Simulation summary

CrB-type YCo; DFT-r2SCAN; formation enthalpy -0.1 eV/atom
Na9Ba10AgTe10F10 (P-4); r2SCAN+rVV10; bulk modulus B$_{0}$ 37 GPa
Ba$_{7}$Ga(BO$_{3}$)$_{6}$ (R-3, #148); DFT-r2SCAN (remark: metallic, and in good metals electrons carry most of the heat); Pugh ratio (K/G) 2.54; longitudinal sound velocity 4.63 km s⁻¹; speed of sound (transverse waves) 2.35 km s⁻¹; mean sound velocity v$_{m}$ 2.64 km s⁻¹; Debye temperature (Θ$_{D}$) 321 K; minimal lattice thermal conductivity (k$_{min}$) 0.87 W/(m K)
C$_{6}$H$_{6}$BrCdNO$_{3}$ (P-1, #2), holes; r2SCAN + spin-orbit coupling (remark: The holes are so heavy that they may hop rather than move in bands, which the calculation assumes); maximum S²σ/τ at 300 K 8.8 ×10¹⁰ W/(m K² s); maximum S²σ/τ at 600 K 9.6 ×10¹⁰ W/(m K² s); maximum S²σ/τ at 900 K 9.0 ×10¹⁰ W/(m K² s)
wurtzite CdSe (P63mc); DFT-PBEsol; average volume per atom 28 Å³ per atom [experiment: volume = 28.05 Å³/atom (diffraction)]
Sr$_{4}$PbTe$_{4}$Se (Cm, #8); DFT-HSE06 (remark: doubtful: it includes the strain energy of another functional's geometry); mixing energy relative to Sr$_{4}$PbSe$_{5}$ and Sr$_{4}$PbTe$_{5}$ in the I4/m structure 11.52 meV atom⁻¹
M-type GdTaO4 (C2/c); DFT-r2SCAN; Pugh ratio (K/G) 2.16; longitudinal sound velocity 5.39 km s⁻¹; speed of sound (transverse waves) 2.88 km s⁻¹; mean sound velocity v$_{m}$ 3.22 km s⁻¹; Debye temperature (Θ$_{D}$) 412 K; minimal lattice thermal conductivity (k$_{min}$) 1.1 W/(m K)
barium tetrathiophosphate (P-3m1, #164), holes; HSE06 + spin-orbit coupling; Seebeck coefficient at 600 K and a carrier concentration of 1e+18 cm⁻³ 600 μV/K; Seebeck coefficient at 600 K and a carrier concentration of 1e+19 cm⁻³ 402 μV/K; Seebeck coefficient at 600 K and a carrier concentration of 1e+20 cm⁻³ 212 μV/K; Seebeck coefficient at 600 K and a carrier concentration of 1e+21 cm⁻³ 103 μV/K
Tl$_{4}$HgCl$_{4}$ (I4/m, #87); r2SCAN+rVV10; average volume per atom 35 Å³ per atom
Hf5MoN6 (C2/m), dilute Mn solute; DFT-r2SCAN; dissolution energy of manganese -0.86 eV; Mn solution enthalpy at saturation -0.86 eV; misfit volume of Mn 1.7 Å³
MnPdO6 (P1); r2SCAN+rVV10; energy above the ground-state hull 578 meV atom⁻¹; cohesion energy 3.53 eV/atom; theoretical density 4.65 g cm⁻³
WSTe (Pm, #6), sheet, 1 layer; mTASK; calculated direct gap E$_{g}$,dir 1.479 eV
Ti$_{2}$Hg (I4/mmm, #139); DFT-HSE06 (remark: without LO-TO splitting); highest phonon wavenumber at q = 0 (without LO–TO splitting) 280 cm^-1
TiMo3S6Te2 (P3m1), +1.5% biaxial strain in the (0001) plane; HSE06+D3(BJ); average volume per atom 19 Å³ per atom
Cd$_{2}$Ge$_{2}$AsP$_{3}$ (C2, #5); DFT-r2SCAN; Pugh ratio (K/G) 1.92; longitudinal sound velocity 4.97 km s⁻¹; speed of sound (transverse waves) 2.76 km s⁻¹; mean sound velocity v$_{m}$ 3.07 km s⁻¹; Debye temperature (Θ$_{D}$) 321 K; minimal lattice thermal conductivity (k$_{min}$) 0.72 W/(m K)
Li2Ba2SbAs (P-6m2), Fe on Li's site, site 1d at 1/3 2/3 0.5; r2SCAN+rVV10 with HSE06 band edges; unpaired electron count at charge +1 4; unpaired electron count at charge 0 3